DFT results

With HISS, we obtain for InNa2CsCl6 in No. 146 a volume per atom of 29.1 Å³ per atom.
With r2SCAN+rVV10, we obtain for ZnIrBa2N in No. 123 a volume per atom of 24.9 Å³ per atom.
With r2SCAN0, we obtain for TmPt3 in Pm-3m a volume per atom of 16.4 Å³ per atom. When it is measured, the volume is 16.48 Å³/atom (diffraction).
Calculations on GaMg2AgS4 in No. 121 with r2SCAN+D4 yield a volume per atom of 21.8 Å³ per atom.